compound  method  lowest optical phonon at the zone centre (negative if imaginary) [cm⁻¹]  mean linear thermal expansion coefficient at 300 K [10⁻⁶/K]  mean Grüneisen parameter at 300 K  heat capacity at constant pressure at 300 K [J/(mol K)]  entropy at 298.15 K [J/(mol K)]  experiment
iron pyrite (FeS2)  PET-OMAD-S (machine-learned potential)  199.8  8.553  1.593  62.04  52.65  linear thermal expansion coefficient = 9.25 10⁻⁶/K (283 to 338 K, precision X-ray powder diffraction), Grüneisen parameter = 1.47 (pyrite), heat capacity = 62.17 J/(mol K) (298 K), standard entropy = 52.93 J/(mol K) (298 K)